Computed values

glassy CoFeB (atomic ratio Co:Fe:B = 63:26:11) by r2SCAN (remark: a learned potential made the glass) -> harmonic specific heat at 100 K 0.233 J g⁻¹ K⁻¹, harmonic specific heat at 150 K 0.322 J g⁻¹ K⁻¹, harmonic specific heat at 200 K 0.372 J g⁻¹ K⁻¹, harmonic specific heat at 250 K 0.402 J g⁻¹ K⁻¹, harmonic specific heat at 300 K 0.420 J g⁻¹ K⁻¹, harmonic specific heat at 400 K 0.441 J g⁻¹ K⁻¹
Ba3Si2P4 (space group C2/c) by r²SCAN+SOC (remark: The undoped crystal's own electrons and holes change the coefficient by 10 μV/K or more up to 10¹⁹ per cm³ at 900 K, and the second set's often at heavier doping and lower temperature too. Those values, of which some even have their sign reversed, hang on the gap, and on giving electrons and holes the same relaxation time. r2SCAN usually makes a gap too narrow. HSE06 gives these bands a gap of 1.24 eV) -> undoped Seebeck coefficient at 600 K in the density-of-states scattering model -732 uV/K, undoped Seebeck coefficient at 900 K in the density-of-states scattering model -500 uV/K
crystalline Nb3Al on amorphous HfO2 with 4.5 O/nm² between them by r2SCAN (remark: a learned potential made the glass; this method failed its lab check) -> metal gate effective work function 3.939 eV
Ce2Si2O7 (space group P21/c) by r²SCAN+U -> b-axis electron effective mass 22 m₀
AlS2 (space group R3m) by rev-vdW-DF2 -> net magnetic moment μ 0.0 μB/atom
CsLaTi2O6 (space group C2/m) by SevenNet-0 (machine-learned potential) -> ΔH_f -3.0 eV/atom
calcite-type GaBO3 (space group R-3c), temperature: 300, grain: 20 by r2SCAN -> largest principal value of the r2SCAN BTE lattice thermal conductivity tensor at 300 K 17.52 W/mK, κ_L (avg., isotopically pure, 300 K, r2SCAN-BTE) 17.45 W/mK, τ_4ph⁻¹/τ_tot⁻¹ for heat-carrying modes (r2SCAN-BTE, T = 300 K) 2.9 %, thermal-conductivity-weighted median phonon mean free path at 300 K from r2SCAN BTE calculations 38.8 nm, lattice thermal conductivity along the a axis at 300 K from the Boltzmann transport equation with r2SCAN 16.91 W/mK, b-axis lattice thermal conductivity at 300 K from the Boltzmann transport equation with r2SCAN 16.91 W/mK
Ti2NiCu3 (space group Fddd) by r2SCAN -> DOS(E_F) 0.28 per eV per atom
2H beta-CuCNS by r²SCAN+D3(BJ) -> lowest zone-centre optic mode frequency (negative when imaginary) 23.58 cm^-1, average high-frequency dielectric constant 4.669, static refractive index n(0) averaged over directions 2.161, extraordinary minus ordinary refractive index 0.577
ZnHf(SO4)3(11-20) surface (space group R3c), top layer 4 O, then S and S, from the bulk band edges by r2SCAN -> surface ionization potential 9.9 eV
C2H8I3NSn (space group Pna21) by r²SCAN+rVV10 shifted to the HSE06 gap -> direct-transition absorption onset at α = 1 × 10⁴ cm⁻¹ 3.35 eV, computed energy difference ΔE (absorption onset minus band gap) 0.10 eV, direct-transition absorption onset at α = 10 × 10⁴ cm⁻¹ 3.52 eV, direct-transition absorption coefficient α(589 nm) 0.00 per μm, ideal PCE at 0.5 μm absorber thickness (direct transitions only) 2.0 %
BaRh2Sn2 (space group P21/c) by r2SCAN -> ħω_p 2.11 eV, root-mean-square Fermi velocity 3.12 ×10⁵ m/s, figure of merit ρ_0λ 36.5 ×10⁻¹⁶ Ω m², ω_p,min 1.67 eV, maximum plasma energy ħω_p 2.31 eV, resistivity scaling figure of merit ρλ for the best axis 29.7 ×10⁻¹⁶ Ω m²
Th3GeSi (space group Cmmm) by r2SCAN -> ΔH_f -0.7 eV/atom
Rb6OSe2 (space group P-3m1) by PBEsol -> electron effective mass 0.26 m₀
CaScTiIr2 (space group I-4m2) by r2SCAN -> volume per atom 20 Å³ per atom
K2PbGeBr6 (space group R3) by r²SCAN+rVV10 -> formation energy relative to the convex hull 51 meV per atom, cohesive energy per atom 3.05 eV/atom, ρ 4.03 g cm⁻³, SOC-corrected formation energy -1.228 eV/atom
Ti2TaNbCu8 (space group C2/m), -1% biaxial strain parallel to (010) by r²SCAN+SOC -> computed energy gap 0.0 eV
Ti2AlN(0001) on top of Ca3VN3(010) by r²SCAN+rVV10 -> shortest distance across the interface 2.11 Å, dipole-induced potential shift at the interface 3.78 eV
Zr2Ni(101) on top of Bi2O2Te(101) by r²SCAN+rVV10 -> shortest distance across the interface 1.91 Å
Cs3AlO3 (space group P21/c) by HSE06 -> computed smallest valence-to-conduction band separation at the same k-point 3.97 eV
Hf2Ni2Rh4B (space group I4/mmm) by r2SCAN -> resistivity–mean free path product along the worst axis 23.5 ×10⁻¹⁶ Ω m², spin polarization of the current -8 %
BP(110) on top of KPrTe2(10-14) by r²SCAN+rVV10 with HSE06 band edges (remark: 4f levels left out) -> VBM of BP relative to KPrTe2 -0.33 eV, CBM of BP relative to KPrTe2 0.02 eV
Zr3Pd5 (space group P4/mmm), +2.25% [110] uniaxial strain by r2SCAN -> volume per atom 18 Å³ per atom
Ag9NTe3 (space group Pm-3m) by PET-MAD-S 1.6 (machine-learned potential) (remark: without LO-TO splitting) -> highest-frequency Γ mode without LO–TO splitting 218 cm^-1
Cu3SbS4 (space group P-43m) by r2SCAN -> lattice parameter a 5.372 Å, ρ 4.720 g cm⁻³, mean nearest-neighbor separation 2.307 Å [expt.: Cu3SbS4 (famatinite, I-42m): density 4.52 g/cm³]
Ag5Al (space group P4/mmm), neutral interstitial Al, 24-atom host supercell, Ag-rich regime by HSE06 (remark: doubtful: it includes the strain energy of another functional's geometry) -> formation energy E_f 2.7 eV
LaYInSn (space group Amm2) by r2SCAN -> mean interband ε″ (800–2500 nm) 16
C24H16 (space group P21) by non-SCC DFTB+LJ (tight binding) -> computed direct gap E_g,dir 1.740 eV [expt.: C24H16 (P21): optical gap 2.21 eV (film, UV-vis absorption onset)]
BaSrCaMoO6 (space group F-43m) by r²SCAN shifted to the HSE06 gap -> direct-transition absorption onset at α = 10 × 10⁴ cm⁻¹ 4.02 eV, direct-transition absorption coefficient α(589 nm) 0.00 per μm, ideal PCE at 0.5 μm absorber thickness (direct transitions only) 0.4 %
BaMn2V2O8 (space group I41/acd) by r²SCAN+U -> average phonon frequency of the Ba atoms 90 cm^-1, average phonon frequency of the Mn atoms 190 cm^-1, average phonon frequency of the V atoms 415 cm^-1, average phonon frequency of the O atoms 416 cm^-1
YGaO2Se (space group P4mm) by HSE06 -> computed direct gap E_g,dir 2.168 eV, G_VRH 55.94 GPa, Young's modulus E in the Hill approximation 143.6 GPa, stiffness matrix element C11 199.2 GPa, stiffness matrix element C12 99.84 GPa, stiffness matrix element C13 54.84 GPa
MnRh4Ir (space group Cmmm) by r²SCAN+SOC -> Mn orbital magnetic moment (spin quantization axis along a) 0.039 Bohr magnetons, Mn orbital moment for magnetization along the b axis 0.053 Bohr magnetons